beta-CSi, +3% equibiaxial strain in (110)
functional: DFT-PBEsol
hole mass (harmonic mean over directions): 0.493 m_e
shear modulus (Hill average): 175.7 GPa
Young's modulus (Hill average): 397.5 GPa
energy relative to the unstrained cell: 30.52 meV/atom
mean in-plane stress, positive in tension: 15.27 GPa
observed: unstrained CSi (3C, F-43m): hole mass = 0.45 m_e; unstrained CSi (β, F-43m): Young's modulus = 400 GPa (ceramic); unstrained CSi (β, cubic, F-43m): shear modulus = 168.3 GPa

PtW<sub>3</sub> (P2<sub>1</sub>/m)
functional: DFT (r2SCAN)
volume: 15.6 Å³ per atom

CoF<sub>6</sub>Ru (P312)
functional: DFT-PBE
largest atomic moment: 2.63 μB
magnetisation: 0.42 T
lead of parallel spins over the best other order: -0.1 meV per magnetic atom

cubic CZr
functional: DFT-PBEsol
resistivity at 300 K: 16.1 μΩ cm
observed: resistivity = 43 μΩ cm (cubic)

CaGaHSi (P3m1), -3% equibiaxial strain in (0001)
functional: MACE-MPA-0 (machine-learned potential)
energy relative to the unstrained cell: 15.56 meV/atom
mean in-plane stress, positive in tension: -5.061 GPa

GeSi3 (P3m1), +0.8% biaxial strain in the (0001) plane
functional: PET-OMat-S (machine-learned potential)
energy relative to the unstrained cell: 1.565 meV/atom
mean in-plane stress, positive in tension: 1.469 GPa

Br<sub>4</sub>HgPb (C2/m)
functional: optB86b-vdW
net moment: 0.00 μB per atom

KNaSbNbO6 (F-43m), +3% biaxial strain in the (110) plane
functional: HSE06@PBE
computed smallest direct gap: 3.611 eV

BN<sub>5</sub>Sr<sub>2</sub> (R-3m)
functional: DFT-PBEsol
density: 2.99 g/cm³

EuClF (P4/nmm)
functional: r²SCAN+rVV10
density: 6.01 g/cm³
energy above competing phases: -59 meV/atom
cohesive energy: 5.11 eV/atom

F<sub>6</sub>LuNaTl<sub>2</sub> (C2/m)
functional: hybrid DFT (HSE06)
computed band gap: 5.64 eV

Br<sub>2</sub>Fr<sub>2</sub>I<sub>4</sub>Th (I4/mmm)
functional: r²SCAN+rVV10
net moment: 0.00 μB per atom

Ba<sub>2</sub>O<sub>6</sub>SnZr (Fm-3m)
functional: PW91
lowest optical phonon at the zone centre (negative if imaginary): 103.3 cm⁻¹

Na2SO4 (Cmcm)
functional: DFT (r2SCAN)
density: 2.74 g/cm³
energy above competing phases: -141 meV/atom
cohesive energy: 4.32 eV/atom
observed: density = 2.696 g/cm³ (III (orthorhombic)); Na2SO4 (Fddd): cohesive energy = 2877.2 kJ/mol, or 4.26 eV per atom (enthalpy of atomisation at 298.15 K)

ordered Al<sub>0.75</sub>In<sub>0.25</sub>Sb (P-43m)
functional: DFT-PBEsol
longitudinal speed of sound in a polycrystal: 4.308 km/s
transverse speed of sound in a polycrystal: 2.382 km/s
elastic Debye temperature: 252.8 K

ordered AlSb<sub>0.5</sub>As<sub>0.5</sub> (P4mm), isolated sheet, 4L
functional: PBE+D3(BJ)
cleavage energy: 0.45 J/m²

HfO<sub>4</sub>Sn (Cmmm)
functional: DFT-PBEsol
mean electron mass: 0.33 electron masses

Ba<sub>2</sub>BrCuO<sub>2</sub> (R-3m)
functional: hybrid DFT (HSE06)
computed least direct gap: 3.82 eV

ordered Rb<sub>0.5</sub>Na<sub>0.5</sub>YTe<sub>2</sub> (R-3m)
functional: DFT (r2SCAN)
volume: 34.6 Å³ per atom

CsMg2Se2Br (Pmc21)
functional: r²SCANh
energy of formation: -1.65 eV per atom

Al<sub>2</sub>GaN<sub>3</sub> (I-4m2)
functional: LDA (VWN)
computed band gap: 3.19 eV
observed: Al2GaN3 (alloy, P63mc): band gap = 4.87 eV (film, optical transmittance and reflectance)

FLiSeSr (P4/nmm)
functional: HSEsol
volume: 18.4 Å³ per atom

HNaPbSn (P3m1)
functional: DFT (r2SCAN)
energy of formation: -0.05 eV per atom

Ni<sub>2</sub>Ti<sub>4</sub>Tl (I4/mmm)
functional: r²SCAN+rVV10
density: 7.79 g/cm³
energy above competing phases: 74 meV/atom
cohesive energy: 4.73 eV/atom
states at Fermi level: 0.64 per eV per atom